crystal  space group  system  theory  formation energy [eV/atom]  observed
NbCaO2N  Cc  -  DFT (r2SCAN)  -2.5  -
HfClF3  P-1  -  rev-vdW-DF2  -3.4  -
Cr2AuLiO4  P-3m1  -  r2SCAN+U  -2.0  -
Li5P  R3m  -  DFT (r2SCAN)  -0.5  -
NaLiN2O6  Pc  -  DFT (r2SCAN)  -1.0  -
IrYbH3  Pm-3m  -  DFT (r2SCAN)  -0.6  -
HgNa4O3  C2/m  -  DFT (r2SCAN)  -1.1  -
Pb2Rh3K  P6/mmm  -  DFT (r2SCAN)  0.0  -
NiFe3As4  Pmc2_1  -  DFT (r2SCAN)  -0.1  -
FeCuNaF6  C2/c  -  DFT-PBE  -2.1  -
Na2Mn4CdP4  Pmm2  -  DFT (r2SCAN)  -0.6  -
PdLaH3  Pm-3m  -  DFT (r2SCAN)  -0.6  -
cubic SiP2  -  NM calculation  DFT-PBE  -0.1  -
Mn4BaSiSb2  P4/mmm  -  DFT (r2SCAN)  -0.5  -
Th2NaS6  Pmm2  -  r2SCAN+rVV10  -1.7  -
fergusonite NbGdO4  -  -  r2SCAN+rVV10  -3.5  -
PtPbCl6  R-3m  -  r2SCAN+rVV10  -0.9  -
Ca3BN4  P4/mmm  -  DFT-PBEsol  -1.0  -
Mn2Li2PN  P4mm  -  r2SCAN+rVV10  -0.6  -
zinc-blende ZnSe  -  -  PW91  -0.7  formation enthalpy -163 kJ/mol (298 K)
Pb5Ba3  Cmcm  -  DFT-PBE  -0.5  -
Mn2NaAs2  P-3m1  -  DFT (r2SCAN)  -0.5  -
PrLiCs2Br6  Fm-3m  -  r2SCAN+rVV10  -2.1  -
PtGdLaTe3  Cmcm  -  DFT (r2SCAN)  -1.4  -
Li2S  P-62m  -  r2SCAN+rVV10  -1.4  Li2S (cubic, Fm-3m): formation enthalpy -446.9 kJ/mol (298 K)
Be2MgO3  Pbcn  -  DFT (r2SCAN)  -2.9  -
YRh2  Fd-3m  -  DFT-PBE  -0.7  formation enthalpy -0.6778 eV/atom (powder, direct synthesis calorimetry at 1473 K)
pyrochlore Cd2Sb2O7  -  -  r2SCAN+rVV10  -1.6  -
pyrite-type PdAs2  -  -  DFT-PBEsol  -0.3  -
SbGaSe2S  Pm  -  PBE+D3(BJ)  -0.4  -
RuPS  P2_1/c  -  DFT (r2SCAN)  -0.7  -
GaCu2Sr  R-3m  -  DFT (r2SCAN)  -0.3  -